DFT results

We ran HSE06 on CaTiTeO6 (P312) and found that its net moment is 0.00 μB per atom.

When the point defect Au_Ag⁰ in AgAu5Sb (P4/mmm, tetragonal) (28-atom cell, μi = μi(pure element)) is calculated with PET-MAD-S 1.6 (machine-learned potential), the defect formation energy is 0.13 eV.

We ran r2SCAN+rVV10 with HSE06 band edges on Se vacancy in Li2SnSe3 (Cc) (site 4a at 0.12 0.1 0.37) (remark: further charges may be stable) and found that its emission width at 300 K (electron capture at charge +1) is 0.46 eV.

When SnZnCo2 (Fm-3m, cubic) is calculated with r2SCAN, the interband ε2 (3 eV) is 8.9 and the interband ε2 (5 eV) is 9.0.

We ran r2SCAN+rVV10 on Bi5AgBa8 (I-4, tetragonal) and found that its energy above hull is 1 meV/atom, its cohesive energy is 3.49 eV/atom, its density is 6.32 g/cm³ and its formation energy with spin-orbit coupling is -1.068 eV/atom.

Experiment gives Cu2TiAl (Fm-3m) a volume of 13.66 Å³/atom (diffraction). We ran r2SCAN on Cu2TiAl (Fm-3m) and found that its volume is 13.4 Å³ per atom.

When Ge3SeS2 (P21/m, monoclinic) (T = 600 K) is calculated with r2SCAN+rVV10, the lattice thermal conductivity is 1.0 W/(m K), the isotopically pure lattice thermal conductivity is 1.0 W/(m K), the lattice thermal conductivity in 100 nm grains is 0.96 W/(m K), the lattice thermal diffusivity is 0.55 mm²/s, the isochoric heat capacity is 1.88 MJ/(m³ K) and the heat capacity weighted anharmonic linewidth percent of frequency is 7.8.

When ZrSiSe(001) (P4/nmm) on CdSnAs2(110) (I-42d) is calculated with r2SCAN+rVV10 (remark: this method failed a lab check: work of separation), the work of separation is 0.27 J/m².